Computed values

At the PBEsol+DMFT level, rhombohedral Al$_{2}$C$_{2}$N$_{3}$V$_{3}$ (R3m) shows a γ$_{el}$ of 15.44 mJ/(mol K²).

At the PBEsol+DMFT level, rhombohedral Fe$_{3}$MnSi$_{4}$ (R3) shows a γ$_{el}$ of 27.664 mJ/(mol K²).

According to PBEsol+DMFT, Pb2CuAuO4 (P4/mmm) (remark: doubtful: the run may have ended in a false, metastable or unconverged electronic or spin state) has a γ$_{el}$ of 10.736 mJ/(mol K²).

At the PBEsol+DMFT level, FeSi-type RhSi shows a γ$_{el}$ of 0.758 mJ/(mol K²).

According to PBEsol+DMFT, the (100) surface of WMo2O6 (P42/mnm) (4.9 Å film) has a γ$_{el}$ of 25.650 mJ/(mol K²).

According to PBEsol+DMFT, a (11-20)-oriented trigonal AuBiPdSn surface (P3m1) (8.6 Å thick film) has a γ$_{el}$ of 5.036 mJ/(mol K²).

At the PBEsol+DMFT level, L12 TiAl3 (Pm-3m) (+1.5% shear strain between [110] and [001]) shows a γ$_{el}$ of 6.028 mJ/(mol K²).

According to PBEsol+DMFT, monoclinic CoFe$_{2}$Mn$_{3}$ (P2/m) (-1% isotropic strain within the (010) plane) has a γ$_{el}$ of 38.340 mJ/(mol K²).

At the PBEsol+DMFT level, a (001) slab of CaIn$_{2}$Pd (~8 Å thick, outermost In replaced by Al) shows a γ$_{el}$ of 4.768 mJ/(mol K²).

At the PBEsol+DMFT level, cubic Ru$_{2}$TaTi (Fm-3m) shows a γ$_{el}$ of 8.796 mJ/(mol K²).

At the PBEsol+DMFT level, a (11-20)-oriented trigonal IrNi$_{2}$Sb$_{6}$ surface (P-31m) (6.6 Å thick film) shows a γ$_{el}$ of 14.661 mJ/(mol K²).

According to PBEsol+DMFT, orthorhombic Al$_{3}$CoHfNi$_{2}$Zr$_{2}$ (Amm2) has a γ$_{el}$ of 16.326 mJ/(mol K²).

Experimentally, Si2Ti (Fddd) has a Sommerfeld coefficient of 3.36 mJ/(mol K²) (from 1.6 to 22 K, from the heat capacity, on a single crystal). At the PBEsol+DMFT level, C40 Si$_{2}$Ti (under 3 GPa) shows a γ$_{el}$ of 3.183 mJ/(mol K²).

At the PBEsol+DMFT level, CoSn2 (I4/mcm) shows a γ$_{el}$ of 4.953 mJ/(mol K²).

At the PBEsol+DMFT level, tetragonal AsCaNi$_{2}$Si (I4mm) shows a γ$_{el}$ of 8.890 mJ/(mol K²).

According to PBEsol+DMFT, MoIr3 (Cmcm) has a γ$_{el}$ of 6.792 mJ/(mol K²).

According to PBEsol+DMFT, a (0001) film of Ru4Co (about 11 Å thick ({111} on the underlying cubic axes), with Cu for the outermost Ru) has a γ$_{el}$ of 32.500 mJ/(mol K²).

According to PBEsol+DMFT, Ti2RuIr (Fm-3m) has a γ$_{el}$ of 12.468 mJ/(mol K²).

At the PBEsol+DMFT level, tetragonal Fe$_{2}$SiSn (P4/mmm) (keeping the Fe$_{2}$GaSi lattice) shows a γ$_{el}$ of 3.476 mJ/(mol K²).

At the PBEsol+DMFT level, orthorhombic Ba$_{2}$Cd$_{4}$CoIr (Amm2) shows a γ$_{el}$ of 21.768 mJ/(mol K²).

At the PBEsol+DMFT level, cubic Ni$_{3}$Si (Fm-3m) shows a γ$_{el}$ of 7.656 mJ/(mol K²).

In the lab, MoC (phase not stated) shows a Sommerfeld coefficient of 4.4 mJ/(mol K²) (nearly stoichiometric, composition closest to 1:1). According to PBEsol+DMFT, gamma-MoC (P-6m2) has a γ$_{el}$ of 1.026 mJ/(mol K²).

According to PBEsol+DMFT, tetragonal Ga$_{2}$NbRh$_{3}$ (P4/mmm) has a γ$_{el}$ of 5.544 mJ/(mol K²).

At the PBEsol+DMFT level, Mg2RuGa (P63/mmc) shows a γ$_{el}$ of 4.300 mJ/(mol K²).

According to PBEsol+DMFT, tetragonal LaPRh$_{2}$Si (I4mm) has a γ$_{el}$ of 8.225 mJ/(mol K²).

At the PBEsol+DMFT level, tetragonal In$_{2}$Nb (P4/mmm) shows a γ$_{el}$ of 2.730 mJ/(mol K²).

At the PBEsol+DMFT level, orthorhombic CuMnSc$_{2}$Si$_{4}$ (Amm2) shows a γ$_{el}$ of 13.664 mJ/(mol K²).

According to PBEsol+DMFT, tetragonal Al$_{3}$Mn$_{4}$ (I4/mmm) has a γ$_{el}$ of 22.561 mJ/(mol K²).

At the PBEsol+DMFT level, monoclinic Ni$_{7}$Pd$_{3}$ (C2/m) shows a γ$_{el}$ of 230.0 mJ/(mol K²).

At the PBEsol+DMFT level, V5Se4 (I4/m) (+1.5% uniaxial strain along [100]) shows a γ$_{el}$ of 24.858 mJ/(mol K²).

At the PBEsol+DMFT level, V2O (P-3m1) shows a γ$_{el}$ of 6.750 mJ/(mol K²).

At the PBEsol+DMFT level, tetragonal GdMn$_{3}$Ti$_{2}$ (P4/mmm) (remark: not the ground state) shows a γ$_{el}$ of 54.930 mJ/(mol K²).